Simulation summary

RbCrP2SeS6 in C2 by r2SCAN+rVV10 -> electron m* (∥ b) 2.2 m0, electron effective mass along an axis tilted 9 degrees from [101] 10 m0, electron effective mass along an axis tilted 8 degrees from [10−1] 19 m0
La4Cu2O in I4/mmm, neutral O vacancy (V_O), 35-atom cell, μ_i = μ_i(pure element) by BEEF-vdW (remark: doubtful: it includes the strain energy of another functional's geometry) -> formation energy E_f 6.47 eV
FeAl5 in I4/mcm by r2SCAN -> largest sphere-integrated spin magnetic moment 1.28 μ_B
P-3m1 La2O3(01-11) on P-3m1 Nd2O3(01-11) by r2SCAN+rVV10 with HSE06 band edges (remark: 4f levels left out) -> hole barrier from La2O3 into Nd2O3 -0.206 eV, electron barrier from Nd2O3 into La2O3 -0.205 eV
amorphous Hf65Pb25Si10 oxide by r2SCAN+rVV10 (remark: a learned potential made the glass) -> constant-volume specific heat (harmonic approximation, 100 K) 0.124 kJ/(kg K), constant-volume specific heat (harmonic approximation, 150 K) 0.175 kJ/(kg K), constant-volume specific heat (harmonic approximation, 200 K) 0.214 kJ/(kg K), constant-volume specific heat (harmonic approximation, 250 K) 0.243 kJ/(kg K), constant-volume specific heat (harmonic approximation, 300 K) 0.265 kJ/(kg K), constant-volume specific heat (harmonic approximation, 400 K) 0.293 kJ/(kg K)
BiRuO3 in Cc by r2SCAN -> mass density 9.63 g/cc, energy above the convex hull of competing phases 132 meV atom⁻¹, cohesive energy 4.47 eV/atom, density of states at the Fermi energy 0.17 per eV per atom
Ba2Ac2Fe4O11 in Cmmm by r2SCAN+U -> convex hull distance ΔE_hull 0.0 meV atom⁻¹, mass density 7.33 g/cc, formation energy with SOC -2.629 eV/atom
MgVRhIr in P4mm by r2SCAN -> atomic volume 14.3 Å^3/atom
AgCrTiS4 in P2/m by r2SCAN -> bandwidth of the spin-wave dispersion 21 meV, spin-wave velocity along the slowest direction 1.7 km/s
GdPt in Pnma by revPBE+D3 -> atomic volume 21.6 Å^3/atom; vs lab value: volume = 22.25 Å³/atom (diffraction)
Sr2Ag4InSn3 in P-4m2 by r2SCAN -> real part of the dielectric function at 633 nm -7.7, Im(ε) at 633 nm 8.2
Rb2AgMgCl5 in Cmc21 by HSE06 -> calculated bandgap 4.40 eV
RbAg2Hg2F7 in Immm by r2SCAN -> electron effective mass m* 0.42 m0
BaSrGe in Pnma by HSE06+SOC -> intrinsic electrical conductivity divided by the relaxation time at room temperature 0.0012 ×10¹⁸ per Ω m s, intrinsic electrical conductivity divided by the relaxation time at 600 K 0.10 ×10¹⁸ per Ω m s, intrinsic electrical conductivity divided by the relaxation time at 900 K 0.55 ×10¹⁸ per Ω m s
V2MnRu2Ir in I4/mmm by MGGAC (remark: not the ground state) -> magnetization M 0.92 μB/atom
Cu2ZrSe2S in C2/m by r2SCAN -> convex hull distance ΔE_hull 17 meV atom⁻¹, cohesive energy 4.51 eV/atom, mass density 5.64 g/cc